DFT results

SnIn7Ca [Cm, No. 8] was studied in r²SCAN, where its visible light transmittance of a film 10 nm thick equals 16 %, its polarised reflectance contrast ΔR at 633 nm equals 3 points, its average interband ε2 from 800 to 2500 nm equals 90.2, its volume-normalized absorption cross-section of a small spherical particle in water, averaged over λ = 700–1350 nm equals 1.7 μm² per μm³ and its volume-normalized absorption cross-section of a small spherical particle in water, averaged over λ = 400–700 nm equals 7.5 μm² per μm³.

Within r²SCAN, BaTiF5 [P212121] is found to have a mass density of 4.54 g/cc, a formation energy with respect to competing phases of -40 meV per atom and a cohesive energy of the solid of 5.51 eV atom⁻¹.

LiRhIn2 [Fm-3m] was studied in linear response in PBEsol, where its electron-phonon mass enhancement parameter λ equals 0.35.

A nanosheet of 2H-WS2 [P6_3/mmc, No. 194] (1 layer) was studied in r2SCAN+rVV10, where its cleavage energy Ecl equals 0.37 J/m².

Within r²SCAN, Mg3SiS4Br2 [Pnma, No. 62] is found to have a mass density of 2.96 g/cc, a formation energy with respect to competing phases of 18 meV per atom and a cohesive energy of the solid of 3.85 eV atom⁻¹.

NaCl3 [P2_12_12_1, No. 19] was studied in HSE06, where its calculated direct band gap equals 4.11 eV.

Tl2NiMnO6 [P21/c] was studied in r2SCAN+U, where its V/N equals 11.0 Å³ per atom.

MgZrPt [F-43m] (wavelength: 633, thickness: 10) was studied in PBEsol, for the best-conducting or the mean polarisation, where its energy of the first plasmon for the polarisation of highest conductivity or averaged over polarisations equals 13.33 eV.

InOI [Pmmn, No. 59] was studied in r²SCAN, where its average in-plane electron effective mass (r2SCAN) equals 0.24 m0.

Within r2SCAN+D4, P2O2F4 [P-1, No. 2] is found to have a mass density of 2.36 g/cc.

Ir5TiSc2B2 [P4/mbm, No. 127] was studied in r²SCAN, where its highest zone-centre vibrational wavenumber excluding the longitudinal-optical (LO) shift equals 552 cm^-1, its lowest optical phonon frequency equals 88 cm^-1 and its Sc vibrational wavenumber (in phase with its own images) equals 228 cm^-1.

AlAs (+3% uniaxial strain along [001]) was studied in PBE, where its V/N equals 23.9 Å³ per atom. Measurements on unstrained AlAs (F-43m) find a volume of 22.67 Å³/atom (diffraction).